Simulation summary

Compound  Space group  System  Method  Calculated E$_g$ [eV]  measured
NaLaScNbO6  C2/m  -  r2SCAN  3.57  -
BiHfLiO$_6$Ti  F$\bar{4}$3m  at 12 GPa  r2SCAN  1.96  -
Ti-Ag-Ga compound Ti$_4$Ag$_7$Ga$_5$  P4/mmm  -  r2SCAN+rVV10  0.00  -
WZ AsIn  -  -  HSE06+D3  0.64  AsIn (wurtzite, P63mc): band gap = 0.44 eV (nanostructure, 300 K, polarized photocurrent spectroscopy)
Al$_6$As$_5$P  Pm  -3% biaxial strain in the (001) plane  HSE06@PBE  1.71  -
Cs2CaGeF6  Fm-3m  -  HSE06  6.09  -
ClKO$_3$ phase II  R3m  -  HSE06@PBE  6.76  ClKO3 (P21/m): band gap = 8.0 eV (reflection and photoemission yield spectra)
GeS$_4$Sr$_2$  P2$_1$  -  HSE06  3.68  -